NbBO4 in No. 141 by r²SCAN, at 300 K with vibrations → V(300 K) from r2SCAN with phonon contributions 8.95 Å^3/atom; vs lab value: volume 8.81 Å³/atom (diffraction)
L10 MnPd in P4/mmm by r²SCAN, at 300 K with vibrations → V(300 K) from r2SCAN with phonon contributions 14.88 Å^3/atom; vs lab value: volume 14.84 Å³/atom (diffraction)
D022 Al3Nb by r²SCAN, at 300 K with vibrations → V(300 K) from r2SCAN with phonon contributions 15.92 Å^3/atom